Calculations on CsCl-type RbI with r2SCAN+rVV10, harmonic yield an upper bound over lower bound of the lowest forbidden phonon frequency range (DFT-r2SCAN, 1 if there is none) of 1, a vibrational zero-point energy at the r²SCAN level of 11.3 meV atom⁻¹ and a r2SCAN vibrational entropy at 298 K of 113.4 J/(mol K). Experimentally, RbI (Fm-3m) has a standard entropy of 118 J/(mol K) (298.15 K, evaluated compilation). With r2SCAN+rVV10, we obtain for K2ZnBr4 (space group P21) a phonon contribution to the entropy (T = 50 K) of 72.8 J/(mol K), a phonon contribution to the entropy (T = 100 K) of 156.8 J/(mol K), a phonon contribution to the entropy (T = 200 K) of 263.9 J/(mol K), a phonon contribution to the entropy (T = 298 K) of 331.1 J/(mol K), a phonon contribution to the entropy (T = 600 K) of 451.5 J/(mol K) and a phonon contribution to the entropy (T = 1000 K) of 540.4 J/(mol K). With r2SCAN meta-GGA, we obtain for Mg<sub>4</sub>Ni<sub>2</sub>In<sub>3</sub> (space group C2/m, #12) an E above hull of 25 meV atom⁻¹, a cohesive energy per atom of 2.76 eV per atom, a DOS at E<sub>F</sub> of 0.29 per eV per atom, an unrenormalized Sommerfeld coefficient γ<sub>0</sub> of 6.12 mJ/(mol K²) and a ρ of 5.41 g/cm³. With PBEsol+DMFT, we obtain for YRu<sub>3</sub>AlSn (space group P6/mmm, #191) a Sommerfeld parameter γ of 22.248 mJ/(mol K²). With r2SCAN+rVV10, we obtain for Li<sub>2</sub>HgBr<sub>4</sub> (space group I-4, #82) a phonon contribution to the entropy (T = 50 K) of 73.5 J/(mol K), a phonon contribution to the entropy (T = 100 K) of 142.8 J/(mol K), a phonon contribution to the entropy (T = 200 K) of 238.0 J/(mol K), a phonon contribution to the entropy (T = 298 K) of 301.0 J/(mol K), a phonon contribution to the entropy (T = 600 K) of 418.6 J/(mol K) and a phonon contribution to the entropy (T = 1000 K) of 506.8 J/(mol K). With r2SCAN meta-GGA, we obtain for ordered LaFeGe<sub>0.5</sub>Si<sub>0.5</sub> (space group P4mm, #99) an E above hull of 143 meV atom⁻¹, a cohesive energy per atom of 4.77 eV per atom, a DOS at E<sub>F</sub> of 0.69 per eV per atom, an unrenormalized Sommerfeld coefficient γ<sub>0</sub> of 4.86 mJ/(mol K²) and a ρ of 6.43 g/cm³. With PBEsol+DMFT, we obtain for ZrNi<sub>2</sub>In<sub>5</sub> (space group I4/mmm, #139) (under biaxial strain of +0.5% in the (001) plane) a Sommerfeld parameter γ of 8.248 mJ/(mol K²). With r2SCAN meta-GGA, we obtain for BaSnV<sub>2</sub>O<sub>8</sub> (space group P-3, #147) a molar heat capacity at constant volume at 50 K of 52 J/(mol K), a molar heat capacity at constant volume at 100 K of 110 J/(mol K), a molar heat capacity at constant volume at 200 K of 182 J/(mol K), a molar heat capacity at constant volume at 298 K of 222 J/(mol K), a molar heat capacity at constant volume at 600 K of 271 J/(mol K) and a molar heat capacity at constant volume at 1000 K of 288 J/(mol K).